Computed values

According to HSE06 hybrid DFT, InMgTlCl6 (P312, trigonal) has a volume of 30.1 Å^3/atom. At the vdW-DF3-opt2 level, LiN2 (R-3m, rhombohedral) shows a volume of 9.3 Å^3/atom. According to r2SCAN meta-GGA, BaSr2B2O6 (C2/m, monoclinic) has a volume of 14.5 Å^3/atom. According to HSE06 hybrid DFT, CoLiNa2H6 (Fm-3m, cubic) has a volume of 8.6 Å^3/atom. According to WC, TiWRuC (P-6m2) has a volume of 12.5 Å^3/atom. According to r2SCAN+SOC, TaLaGe (P4/nmm, tetragonal) has a volume of 23.5 Å^3/atom. At the SCAN+rVV10 level, YHBrI (P63mc, hexagonal) (at 2 GPa) shows a volume of 22.9 Å^3/atom. According to r2SCAN+rVV10, Li2C2O4·8H2O (P-1) has a volume of 7.2 Å^3/atom. According to r2SCAN meta-GGA, cubic Cu3N has a volume of 13.6 Å^3/atom. Experimentally, Cu3N (Pm-3m) has a volume of 13.87 Å³/atom (diffraction). At the r2SCAN+rVV10 level, TbNd2Rb3Te6 (C2/m, monoclinic) shows a volume of 38.2 Å^3/atom. According to HSE06 hybrid DFT, FeMn5 (Cm, monoclinic) (+1.6% equibiaxial strain in (100)) (remark: doubtful: the cells may differ in a second way, such as a distortion that only some of them made, so their differences needn't come from the stated change) has a volume of 10.2 Å^3/atom. According to r2SCAN+rVV10, La4Ni6Pt2SiGe7 (I-42m) has a volume of 17.3 Å^3/atom. At the DFT (PBEsol) level, TiPtAg (P4/nmm) shows a volume of 15.9 Å^3/atom. According to r2SCAN meta-GGA, InCu2Pt5 (Pbam, orthorhombic) has a volume of 14.9 Å^3/atom. According to PET-OMat-S+D3(BJ) (machine-learned potential), Zn2SiGeSe6 (R3) (+1.5% uniaxial strain along [0001]) has a volume of 21.9 Å^3/atom. At the r2SCAN meta-GGA level, MgCoRhSn (F-43m) shows a volume of 15.1 Å^3/atom. According to r2SCAN+U, a statistically disordered mixed crystal of GdVxTi1−xO3 (x = 0.375) (Pnma, orthorhombic) has a volume of 11.8 Å^3/atom. According to DFT-LDA, Hg4ZnSe2Te3 (I-4m2, tetragonal) has a volume of 29.2 Å^3/atom. According to r2SCAN meta-GGA, Ru2ThB2 (Fddd, orthorhombic) has a volume of 14.9 Å^3/atom. At the r2SCAN meta-GGA level, Be2HgMgTe4 (P3m1, trigonal) shows a volume of 28.3 Å^3/atom. At the r2SCAN meta-GGA level, CuNi4Pt3 (I4/mmm, tetragonal) (at 5 GPa) (remark: doubtful) shows a volume of 12.4 Å^3/atom. At the CHGNet 0.3.0 (machine-learned potential) level, ThCr2Si2-type BaRu2As2 (I4/mmm) shows a volume of 21.9 Å^3/atom. According to PET-MAD-S 1.6 (machine-learned potential), Mg2Ca2AsS2Cl (Imm2, orthorhombic) has a volume of 21.8 Å^3/atom. At the r2SCAN meta-GGA level, Sn3Co6V2Ti (Immm, orthorhombic) (at 8 GPa) shows a volume of 13.0 Å^3/atom.